ScCuBa2O4 [P4/mmm], pH: 7 by a Pourbaix diagram (r²SCAN, with tabulated energies of ions and oxides) => ΔG_pbx (pH 7, 1.23 V) 0.55 eV atom⁻¹, fraction of non-O, non-H atoms dissolved or released as gas at pH 7 and 1.23 V 50 %, Pilling–Bedworth ratio for the O-containing solids formed at pH 7 and 1.23 V 0.4
TcTa6USr16O24N8 [P1], pH: 7 by a Pourbaix diagram (r²SCAN, with tabulated energies of ions and oxides) => ΔG_pbx (pH 7, 1.23 V) 1.22 eV atom⁻¹, fraction of non-O, non-H atoms dissolved or released as gas at pH 7 and 1.23 V 73 %, Pilling–Bedworth ratio for the O-containing solids formed at pH 7 and 1.23 V 0.5